Computed values

Mg2CdZnO4 (Amm2) / PET-OMAD-S+D3(BJ) (machine-learned potential) (remark: without LO-TO splitting) / highest Γ-point phonon frequency 589 1/cm
CaNiC (P42/mmc) / r2SCAN (remark: without LO-TO splitting) / highest Γ-point phonon frequency 851 1/cm
HfMoSi2C4 (P3m1) / HSE06 (remark: without LO-TO splitting) / highest Γ-point phonon frequency 909 1/cm
Ba2LaBiO6 (C2/m) / r2SCAN (remark: has imaginary modes; without LO-TO splitting) / highest Γ-point phonon frequency 646 1/cm
Zr2Fe2Al (Immm), +1.5% uniaxial strain along [100] / SevenNet-l3i5 (machine-learned potential) (remark: without LO-TO splitting) / highest Γ-point phonon frequency 296 1/cm
L12 zirconium trialuminide (Pm-3m), at 6 GPa / LDA (remark: without LO-TO splitting) / highest Γ-point phonon frequency 360 1/cm
TiNbVBi (I4/mmm) / HSE06 (remark: without LO-TO splitting) / highest Γ-point phonon frequency 260 1/cm
CdZnS2 (Pmn21) / PBEsol (remark: without LO-TO splitting) / highest Γ-point phonon frequency 322 1/cm
L10 AuCu (P4/mmm), -1.6% uniaxial strain along [001] / EAM (force field) (remark: without LO-TO splitting) / highest Γ-point phonon frequency 198 1/cm
BaAg2ZnSn (Imm2) / PET-OMat-S (machine-learned potential) (remark: without LO-TO splitting) / highest Γ-point phonon frequency 152 1/cm
W2Co3Ni3 (R32) / MACE-MPA-0 (machine-learned potential) (remark: without LO-TO splitting) / highest Γ-point phonon frequency 338 1/cm
Lu3InS (Pm-3m) / PET-MAD-S 1.6 (machine-learned potential) (remark: without LO-TO splitting) / highest Γ-point phonon frequency 418 1/cm
silver hexafluoroantimonate(V) (R-3) / PBEsol (remark: without LO-TO splitting) / highest Γ-point phonon frequency 593 1/cm
Ti6AlGa2N3 (C2/m) / PBEsol (remark: without LO-TO splitting) / highest Γ-point phonon frequency 630 1/cm
KNa2BiBr6 (R3) / MACE-MPA-0 (machine-learned potential) (remark: without LO-TO splitting) / highest Γ-point phonon frequency 158 1/cm
LaNd2SnO (P4/mmm) / SevenNet-0 (machine-learned potential) (remark: without LO-TO splitting) / highest Γ-point phonon frequency 184 1/cm
Bi2MoO6 (Aea2) / HSE06 (remark: without LO-TO splitting) / highest Γ-point phonon frequency 983 1/cm; vs experiment: Bi2MoO6 (gamma, Pca21): highest zone-centre phonon = 853 cm⁻¹ (powder, Raman)
Sr2CoAuP (P4/mmm) / r2SCAN (remark: without LO-TO splitting) / highest Γ-point phonon frequency 622 1/cm
stannite Cu2ZnSiTe4 (I-42m) / r²SCAN+rVV10 (remark: without LO-TO splitting) / highest Γ-point phonon frequency 352 1/cm
BaReN3 (Cmcm) / SevenNet-l3i5 (machine-learned potential) (remark: without LO-TO splitting) / highest Γ-point phonon frequency 1032 1/cm
BeMg2O3 (Imm2) / r²SCAN+D3(BJ)-ATM (remark: without LO-TO splitting) / highest Γ-point phonon frequency 739 1/cm
InGa4P3As2 (Imm2) / PET-OMAD-S (machine-learned potential) (remark: without LO-TO splitting) / highest Γ-point phonon frequency 360 1/cm
VRuCoSi3 (R3m), -1% biaxial strain in the (0001) plane / PBEsol (remark: without LO-TO splitting) / highest Γ-point phonon frequency 377 1/cm
Zr4PdPt3Ge4 (P-43m) / r2SCAN (remark: without LO-TO splitting) / highest Γ-point phonon frequency 241 1/cm
LaIr (R-3m) / PET-OMat-S (machine-learned potential) (remark: without LO-TO splitting) / highest Γ-point phonon frequency 206 1/cm
LaInS3 (Pnma) / r2SCAN (remark: without LO-TO splitting) / highest Γ-point phonon frequency 323 1/cm
AlGa2P2Sb (Cm) / r2SCAN (remark: without LO-TO splitting) / highest Γ-point phonon frequency 428 1/cm
YCuS2 (P212121) / r2SCAN (remark: without LO-TO splitting) / highest Γ-point phonon frequency 364 1/cm
HfFe4Ge2 (P42/mnm) / SevenNet-l3i5 (machine-learned potential) (remark: without LO-TO splitting) / highest Γ-point phonon frequency 297 1/cm
SrLa3MgAlO8 (Amm2) / r2SCAN (remark: without LO-TO splitting) / highest Γ-point phonon frequency 738 1/cm
CaB2O4 (Cccm) / SevenNet-0 (machine-learned potential) (remark: without LO-TO splitting) / highest Γ-point phonon frequency 1319 1/cm
HfZr2PbO8 (I-42m), at 10 GPa / PBEsol (remark: without LO-TO splitting) / highest Γ-point phonon frequency 692 1/cm